{"compound": "AgYCaTe2Se", "space_group": "Cmcm", "method": "r2SCAN with spin–orbit coupling", "valence-band spin splitting [meV]": 0.00, "linear spin-splitting coefficient for holes [eV Å]": 0.00, "conduction-band spin splitting Δ_c [meV]": 0.00, "spin-splitting strength α in the conduction band [eV Å]": 0.00}
{"compound": "EuSr2TeO6", "space_group": "P21/c", "method": "r2SCAN meta-GGA", "4d-projected local density of states at the Fermi level per eV per strontium atom": 0.004, "5d-projected local density of states at the Fermi level per eV per europium atom": 0.002, "4f-projected local density of states at the Fermi level per eV per europium atom": 0.99, "5s-projected local density of states at the Fermi level per eV per tellurium atom": 0.005, "5p-projected local density of states at the Fermi level per eV per tellurium atom": 0.002, "2p-projected local density of states at the Fermi level per eV per oxygen atom": 0.004}
{"compound": "Ag3Co(NH3)2(CN)6", "space_group": "C2/c", "method": "r2SCAN+rVV10 shifted to the HSE06 gap", "refractive index for 589 nm light polarised at an angle of 12° to the a-axis": 1.75, "refractive index for 589 nm light polarised parallel to the b-axis": 1.78, "589 nm refractive index for polarization 25° off the c-axis": 1.80}
{"compound": "ZnMgY4", "space_group": "P4/mmm", "method": "r2SCAN meta-GGA", "remark": "metallic, and in good metals electrons carry most of the heat", "B/G ratio": 1.64, "speed of sound (longitudinal) [km/s]": 4.39, "v_t [km/s]": 2.55, "mean acoustic wave velocity [km/s]": 2.83, "Debye characteristic temperature [K]": 277, "minimum phonon thermal conductivity [W/m·K]": 0.57}
{"compound": "Al3PtY2", "space_group": "R-3m", "method": "HSE06 hybrid DFT", "remark": "doubtful: it includes the strain energy of another functional's geometry", "ΔE_f [eV/atom]": -0.9}
{"compound": "InNbCo2", "space_group": "Fm-3m", "method": "r2SCAN meta-GGA", "real part of the dielectric function at 633 nm": 26, "absorptive part ε_2 of the complex permittivity for 633 nm light": 44}
{"compound": "Zn7Ru9Sb8", "space_group": "Fm-3m", "method": "r2SCAN meta-GGA", "mean atomic volume [Å³/atom]": 18, "measured": "volume 17.58 Å³/atom (293 K, diffraction)"}
{"compound": "MgZrGa2", "space_group": "P4/mmm", "method": "r2SCAN meta-GGA", "ΔE_f [eV/atom]": -0.5}
{"compound": "Al4RhNi2", "space_group": "R-3m", "system": "same cell size and shape as Ir2RhAl4", "method": "DFT (PBEsol)", "density of states within about 0.2 eV of the Fermi energy [states/eV per atom]": 0.270}
{"compound": "inverse spinel SnZn2O4", "space_group": "Imma", "system": "Sn-on-Zn antisite (Sn_Zn), Wyckoff 4c, x = 0.25, y = 0.25, z = 0.25", "method": "r2SCAN with HSE06 band edges", "remark": "further charges may be stable", "double donor level (+1/+2) above E_v [eV]": 2.71, "double donor level (+1/+2) below E_c [eV]": 0.11, "donor level (0/+1) above E_v [eV]": 2.79, "donor level (0/+1) below E_c [eV]": 0.03}
{"compound": "GaCsTe2", "space_group": "I-42d", "method": "r2SCAN meta-GGA", "theoretical density [g/cm^3]": 4.74, "energy above the convex hull of competing phases [meV atom⁻¹]": 61, "cohesive energy E_c [eV/atom]": 2.86}
{"compound": "LaFe2Al10", "space_group": "Cmcm", "method": "r2SCAN meta-GGA", "E_above_hull [meV atom⁻¹]": 8, "cohesive energy E_c [eV/atom]": 4.07, "theoretical density [g/cm^3]": 4.17}
{"compound": "LaCo2Ge", "space_group": "P63/mmc", "method": "r2SCAN meta-GGA", "T_Curie [K]": 661, "mean-field critical temperature [K]": 1450, "Curie-Weiss temperature θ_CW [K]": 1450, "bandwidth of spin-wave excitations [meV]": 1100}
{"compound": "Mn3V2Ge2", "space_group": "R3m", "method": "r2SCAN meta-GGA", "3d-projected local density of states at the Fermi level per eV per vanadium atom": 0.58, "3d-projected local density of states at the Fermi level per eV per manganese atom": 0.66, "4s-projected local density of states at the Fermi level per eV per germanium atom": 0.023, "4p-projected local density of states at the Fermi level per eV per germanium atom": 0.27}
{"compound": "Al4MgSr(10-10) surface", "space_group": "P6/mmm", "system": "t_film = 12.0 Å", "method": "HSEsol", "remark": "doubtful: it includes the strain energy of another functional's geometry", "surface energy [J/m^2]": 1.1}
{"compound": "Bi4GeTe7", "space_group": "P-3m1", "method": "r2SCAN+rVV10", "pressure coefficient of the highest-frequency mode [cm-1/GPa]": 3.2, "Gruneisen parameter of the highest phonon mode": 0.60, "minimum mode Grüneisen parameter γ_min (ω ≥ 50 cm-1)": 0.2, "K_0 [GPa]": 29}
{"compound": "Sc3Ru", "space_group": "Cmcm", "method": "r2SCAN meta-GGA", "interband contribution to ε_2 at 0.5 eV": 61, "interband contribution to ε_2 at 0.75 eV": 45, "interband contribution to ε_2 at 1 eV": 40, "interband contribution to ε_2 at 1.25 eV": 30, "interband contribution to ε_2 at 1.5 eV": 25, "interband contribution to ε_2 at 2 eV": 19}
{"compound": "SnCu2MgSSe3", "space_group": "Cm", "method": "DFT (PBEsol)", "softest optical mode frequency at q = 0 (negative if unstable) [cm⁻¹]": 54.64}
{"compound": "fresnoite-type TiBa2Ge2O8", "space_group": "P4bm", "method": "r2SCAN meta-GGA", "Ba-site V_zz [×10²¹ V/m²]": -15.7, "electric field gradient asymmetry η at the barium nucleus": 0.32, "size of the Ba NMR quadrupolar coupling C_Q [MHz]": 89.7, "maximum barium nuclear quadrupole resonance (NQR) frequency [MHz]": 45.6, "Ti-site V_zz [×10²¹ V/m²]": 0.98, "electric field gradient asymmetry η at the titanium nucleus": 0.00}
{"compound": "Pt3Ni3Cr2", "space_group": "Pmmm", "method": "r2SCAN meta-GGA", "computed band gap in the presence of spin-orbit coupling [eV]": 0.00}
{"compound": "NbSeCl3", "space_group": "P2/c", "method": "r2SCAN+rVV10", "4d-projected electron count per Nb site in the occupied bands": 3.7, "4p-projected electron count per Se site in the occupied bands": 4.0, "selenium 4p band centre (filled states only, valence band top at zero) [eV]": -3.35, "3p-projected electron count per Cl site in the occupied bands": 5.3, "chlorine 3p band centre (filled states only, valence band top at zero) [eV]": -3.60}
{"compound": "HfTa3", "space_group": "Fm-3m", "method": "r2SCAN meta-GGA", "density of states within about 0.2 eV of the Fermi energy [states/eV per atom]": 1.441, "avg. Fermi velocity v_F [10⁵ m/s]": 4.831}
{"compound": "BaPdSe2O6", "space_group": "C2/c", "method": "WC", "remark": "doubtful: it includes the strain energy of another functional's geometry", "ΔE_f [eV/atom]": -1.3}
{"compound": "Zn2IrLa", "space_group": "Cmcm", "method": "r2SCAN meta-GGA", "maximum ρλ over the transport axes [×10⁻¹⁶ Ω m²]": 37.3}